DFT results

formula & space group & case & experimental value & theory & remark & result \\
\hline
NaBa2CeF8 & I-4m2 & - & - & r²SCAN+U shifted to the HSE06 gap & - & refractive index at long wavelengths 1.47; electronic permittivity 2.15; refractive index at 589 nm 1.47; birefringence at long wavelengths 0.004; birefringence at 589 nm 0.004; Abbe number 100 \\
BaPd3In2 & P6/mmm & - & - & r2SCAN & - & mean Bader basin volume (Ba) 26.5 Å³; mean Bader basin volume (Pd) 22.4 Å³; mean Bader basin volume (In) 19.2 Å³ \\
Zn$_2$GePbAs$_4$ & Fmm2, #42 & - & - & r2SCAN & - & lattice constant a 8.263 Å; lattice constant b 8.263 Å; lattice constant c 11.48 Å; density 6.020 g/cm³; mean distance to the nearest neighbour 2.486 Å; mean distance from Zn to its 4 nearest neighbours 2.453 Å \\
TlThCl$_5$ & Immm, #71 & - & - & r²SCAN+rVV10 & - & distance to the next valence band 0.53 eV \\
CrW$_3$Cu$_4$Al$_4$ & I4mm, #107 & - & - & PBEsol & - & calculated band gap 0.00 eV \\
tetracobalt nitride (Co$_4$N) & Pm$\bar{3}$m, #221 & -2% uniaxial strain along [111] & - & PBEsol & - & magnetic moment 1.23 μB/atom \\
Sn3GeO8 & Immm & interstitial H & - & a hydrogen-like model (on r²SCAN's band mass) & a hydrogen-like estimate & defect's donor level, below the conduction-band bottom 0.02 eV; defect's deepest level, from the nearer band edge 0.02 eV \\
Sr3GeO & Pnma & holes & - & HSE06 + spin-orbit coupling & - & Seebeck coefficient at 300 K (doping 1e+18 per cm³) 383 μV/K; Seebeck coefficient at 300 K (doping 1e+19 per cm³) 203 μV/K; Seebeck coefficient at 300 K (doping 1e+20 per cm³) 88 μV/K \\
NiCu$_3$ & Pmmn, #59 & - & - & r2SCAN & - & field gradient Vzz (Ni) 0.12 ×10²¹ V/m²; field gradient's asymmetry (Ni) 0.24; quadrupole coupling size (Ni) 0.485 MHz; highest NQR line (Ni) 0.245 MHz \\
LiYCu2P2 & P-3m1 & - & - & r2SCAN & - & interband ε2 (3 eV) 13; interband ε2 (5 eV) 9.1 \\
NiPd$_8$Ag$_2$ & C2/m, #12 & - & - & r2SCAN & - & resistivity times mean free path along worst axis 14.0 ×10⁻¹⁶ Ω m²; spin polarisation of current 48 % \\
BaMgGaSn$_2$ & I$\bar{4}$m2, #119 & - & - & r2SCAN & - & permittivity at 633 nm (ε1) 5.6; permittivity at 633 nm (ε2) 30 \\
Co$_2$Zn$_3$Ga$_7$ & C2/c, #15 & - & - & r2SCAN & - & field gradient Vzz (Co) 0.79 ×10²¹ V/m²; field gradient's asymmetry (Co) 0.27; quadrupole coupling size (Co) 8.02 MHz; highest NQR line (Co) 1.70 MHz \\
B4SbAsP2 & Pm & +1.5% shear strain between [010] and [001] & - & M06-2X & - & calculated smallest direct gap 3.468 eV \\
ZrPtPdMg & F$\bar{4}$3m, #216 & - & - & PBEsol & - & elastic Debye temperature 255.4 K \\
terbium(III) nitride (TbN) & Fm$\bar{3}$m, #225 & - & volume = 15.01 Å³/atom (diffraction) & r²SCANh & - & volume 14.9 Å³/atom \\